DFT results

Cu2In2Te3I2 (C2), (10-1) surface
functional: r²SCAN+rVV10
surface energy: 0.2 J/m2

Co2Ni3Pt3Al4 (Pm), at 10 GPa
functional: r²SCAN
volume: 12 Å³/atom

MgZr$_{4}$C$_{3}$ (R$\bar{3}$m, no. 166)
functional: r²SCAN
permittivity at 633 nm (ε1): 5.8
permittivity at 633 nm (ε2): 17

Sr$_{3}$Sc$_{2}$ZrO$_{9}$ (P$\bar{3}$m1, no. 164)
functional: LDA
remark: doubtful: it includes the strain energy of another functional's geometry
energy of formation: -3.3 eV/atom

amorphous SrTiO3, interstitial N
functional: HSE06
remark: this method missed its lab check; a learned potential made the glass
standard deviation over sites of the vertical level above valence band (charge -3 to -2): 0.21 eV

ZrNi$_{15}$Sb$_{4}$ (P4/mmm, no. 123)
functional: r²SCAN
mean Bader basin volume (Zr): 11.9 Å³
mean Bader basin volume (Ni): 11.7 Å³
mean Bader basin volume (Sb): 16.3 Å³

Li$_{5}$YO$_{4}$ (P2/m, no. 10)
functional: r²SCAN
mean electron mass: 1.00 m_e

BaSr3Ni2 (C2/m)
functional: r²SCAN+rVV10
magnetisation: 0.005 T
spin polarisation at Fermi level: 1 %

SrMgCuGe$_{2}$ (I$\bar{4}$m2, no. 119)
functional: r²SCAN
nearest neighbours (Ge–Ge): 2.53 Å
nearest neighbours (Cu–Ge): 2.63 Å
nearest neighbours (Mg–Ge): 2.63 Å
nearest neighbours (Sr–Ge): 3.31 Å

Sc$_{6}$AuGa$_{3}$ (P2$_{1}$/m, no. 11)
functional: r²SCAN
nearest neighbours (Sc–Au): 2.66 Å
nearest neighbours (Sc–Ga): 2.69 Å
nearest neighbours (Sc–Sc): 2.97 Å

Al2Sn2Se3S (Fmm2), -4.5% uniaxial strain along [010], other dimensions held
functional: HSE06
calculated band gap: 0.0 eV

tetragonal CaSnN₂ (I-42d)
functional: HSE06
calculated band gap: 2.3 eV
experiment: CaSnN2 (R-3m): band gap = 2.3 eV (UV-vis diffuse reflectance)

Sm/BP(110) Schottky contact
functional: r²SCAN
interface energy: -0.54 J/m²

HfAl$_{3}$/InGaP$_{2}$(110) Schottky contact
functional: r²SCAN
interface energy: 1.04 J/m²

YAuOS (Cmme, no. 67)
functional: SevenNet-0 (machine-learned potential)
volume: 18 Å³/atom

Hg$_{2}$ZnTe$_{3}$ (Cc, no. 9), H$_\text{i}$, defect formation energy minimized over growth conditions
functional: r²SCAN+rVV10 with HSE06 band edges
formation energy with Fermi level in mid gap: 1.43 eV